DFT results

Compound; Symmetry; System; Method; Remark; Result; experiment
Ag1 Cd4 La1 Mg1; No. 123; -; DFT-HSE06; without LO-TO splitting; highest zone-center phonon 189 cm-1; -
MgSnBr6; R-3; -; r²SCAN+D3(BJ); -; volume 28 Å³/atom; -
HfS3; P21/m; -; HSE06+D3; without LO-TO splitting; highest zone-center phonon 554 cm-1; highest zone-centre phonon = 525 cm⁻¹ (Bu diatomic S-S stretch, infrared transmission)
sulvanite-type copper tantalum sulfide; -; missing S atom (VS); DFT-HSE06; -; "transition level above valence band (+1/0) 0.86 eV; transition level below conduction band (+1/0) 2.06 eV; transition level above valence band (0/-1) 2.57 eV; transition level below conduction band (0/-1) 0.35 eV"; -
film of face-centered cubic silver (110) on orthorhombic silver metasilicate (001); -; -; r²SCAN+rVV10; this method failed a lab check: work of separation; work of separation 1.77 J/m²; -
Mg1 S2 Sn1; No. 166; under 2 GPa pressure; DFT-PBEsol; -; lowest optical phonon at the zone centre (negative if imaginary) 64.88 cm⁻¹; -
Pd4 Pt1 Sr1; No. 65; -; DFT-r2SCAN; -; resistivity times mean free path along worst axis 14.7 ×10⁻¹⁶ Ω m²; -
delafossite PdCoO2; R-3m; Rh substituting for Pd, 14.3% Rh; DFT-PBEsol; -; density of states within about 0.4 eV of the Fermi level 0.400 states/eV per atom; -
LaInTe2; R3m; -; vdW-DF; -; electron effective mass 0.77 m_e; -
Gd1 Ni1 O2; No. 12; -; r²SCAN+U; -; "gap slope with pressure 4.8 meV/GPa; computed gap slope with log volume -0.55 eV; log moment slope with log volume 0.04; hydrostatic bulk modulus 115 GPa"; -
palmierite-type barium orthovanadate (0001) on a monoclinic strontium dialuminate (110) substrate; -; -; r²SCAN+rVV10 with HSE06 band edges; -; "valence offset (film less substrate) 0.0308 eV; conduction offset (film less substrate) -0.219 eV"; -
Cu6 Ga4 Sc1; No. 187; -; DFT-r2SCAN; -; resistivity times mean free path along worst axis 14.4 ×10⁻¹⁶ Ω m²; -
O6 Os1 Sr2 Y1; No. 14; -; DFT-r2SCAN; -; electron effective mass 0.95 m_e; -
c-zirconium(IV) nitride; No. 220; -; HSE06 with spin–orbit coupling; -; undoped Seebeck coefficient with scattering by density of states (900 K) -688 μV/K; -
Co4 Mn1 Ti5; No. 123; -; DFT-r2SCAN; -; "interband ε2 (0.5 eV) 49; interband ε2 (0.75 eV) 21; interband ε2 (1 eV) 15; interband ε2 (1.25 eV) 15; interband ε2 (1.5 eV) 19; interband ε2 (2 eV) 23"; -
Ca2 K3 Np1 Se6; No. 12; -; r²SCAN+rVV10; -; band centre from the valence band top (filled shells, Se 4p) -1.36 eV; -
Ag3SO4F; P-43m; at 4 GPa; PET-MAD-S 1.6 (machine-learned potential); -; volume 13 Å³/atom; -
Co4 Cu1 Ni1; No. 174; -; DFT-PBEsol; -; "elastic constant C44 84.98 GPa; Poisson's ratio (Hill average) 0.310; longitudinal speed of sound in a polycrystal 6.166 km/s; transverse speed of sound in a polycrystal 3.236 km/s; elastic Debye temperature 491.3 K"; -
Mg2 Ni3 O8; No. 12; -; r²SCAN+U; -; static dielectric constant 12; -
CuZnTe2; P3m1; (11-20) surface, 4.1 Å film; DFT-r2SCAN; -; density of states within about 0.2 eV of the Fermi level 0.474 states/eV per atom; -
ZnAlSbTe; R3m; Li on Zn's site; r²SCAN+rVV10 with HSE06 band edges; -; "transition level above valence band (0/-1) 0.05 eV; transition level below conduction band (0/-1) 2.00 eV"; -
Ce7 Ni3; No. 186; -; DFT-r2SCAN; -; "reflectance (450 nm) 60 %; reflectance (550 nm) 58 %; reflectance (633 nm) 61 %; reflectance (650 nm) 62 %"; -
B1 I1 Mg2 N2; No. 15; -; PBEsol+SOC; -; elastic Debye temperature 395.4 K; -
ordered In₀.₄Al₀.₆As; No. 36; -; r²SCANh; -; formation energy -0.6 eV/atom; -
Co3 V1 Y1; No. 156; -; DFT-r2SCAN; -; "largest atomic moment 2.09 μB; magnetisation 0.00 T; size of the spin polarisation at Fermi level 0.00 %"; -
Rb2LiNd(BO3)2; Pbcm; -; DFT-r2SCAN; -; "nearest neighbours (B–O) 1.37 Å; nearest neighbours (Li–O) 1.85 Å; nearest neighbours (Nd–O) 2.39 Å; nearest neighbours (Rb–O) 2.84 Å"; -
MgGa₂S₄ (magnesium thiogallate); No. 166; -; r²SCAN+rVV10; -; "mean Bader basin volume (Mg) 5.4 Å³; mean Bader basin volume (Ga) 12.7 Å³; mean Bader basin volume (S) 28.4 Å³"; -
GaSe (gallium selenide); No. 187; (0001) slab, Se-terminated, with Ga beneath, from the bulk band edges; DFT-HSE06; -; surface ionization energy 5.5 eV; GaSe (P-6m2): surface ionisation energy = 5.4 eV (ultraviolet photoemission in ultrahigh vacuum)
Fe2 Ir1 Zr3; No. 123; -; DFT-r2SCAN; -; "nearest neighbours (Zr–Fe) 2.74 Å; nearest neighbours (Zr–Ir) 2.85 Å"; -
As1 Ba1 Rh2 Sn1; No. 107; -; DFT-r2SCAN; -; "electrons per atom (filled shells, Sn 5p) 3.0; band centre from the Fermi level (filled shells, Sn 5p) -2.86 eV; electrons per atom (filled shells, As 4s) 1.7; band centre from the Fermi level (filled shells, As 4s) -11.94 eV; electrons per atom (filled shells, As 4p) 3.8; band centre from the Fermi level (filled shells, As 4p) -4.21 eV"; -
Bi3 In1 S6; No. 11; -; r²SCAN+rVV10; -; bulk modulus 47 GPa; -
Au4 Ca1 Sn1 Zn2; No. 166; Mössbauer hyperfine parameters of 119Sn; DFT-r2SCAN; -; "isomer shift against CaSnO3 or SnO2 (Sn) 2.36 mm/s; quadrupole splitting (Sn) -0.21 mm/s; field gradient Vzz (Sn) 2.59 ×10²¹ V/m²; field gradient's asymmetry (Sn) 0.00"; -